Computed values

Sr2Hf7O16 (R-3), electrons as charge carriers | r2SCAN+SOC | (PF/τ)_max (300 K): 10 ×10¹⁰ W/(m K² s) | (PF/τ)_max (600 K): 14 ×10¹⁰ W/(m K² s) | (PF/τ)_max (900 K): 16 ×10¹⁰ W/(m K² s)
Ba4CuAuSb2 (P4/mmm) | HSE12s | calculated band gap Eg: 0.53 eV
I4/mcm TlInSe2(110) on Fd-3m Si(111) | r2SCAN+rVV10 | shortest interatomic distance across the interface: 2.50 angstrom
zinc-blende BP, ε_biax = -1.2% in the (111) plane | HSE06 hybrid DFT | calculated direct band gap: 4.171 eV [experimental value: BP (F-43m): smallest direct gap 4.25 eV (film, photo- and electroreflectance)]
B0.967Ga0.033P (P63mc), random alloy | r2SCAN meta-GGA | alloy formation energy relative to the end members: 30.8 meV atom⁻¹ | regular-solution interaction parameter: 1.911 eV per shared site | ρ: 3.05 g/cm³ | relative excess volume V^E/V_Vegard: 0.0 %
C16H20CuMo6N6O22 (P-1) | r2SCAN+rVV10 | separation of the two highest valence bands in the VBM spin channel: 0.95 eV | energy separation between the spin-up and spin-down valence-band maxima: 0.63 eV
Sr2MoO5 (P1) | HSE06 hybrid DFT | calculated band gap Eg: 3.50 eV
VB2 on β-Ga2O3(010) | r2SCAN with HSE06 band edges (remark: this method failed its lab check) | Schottky barrier height for electrons: 0.44 eV | Schottky barrier height for holes: 3.74 eV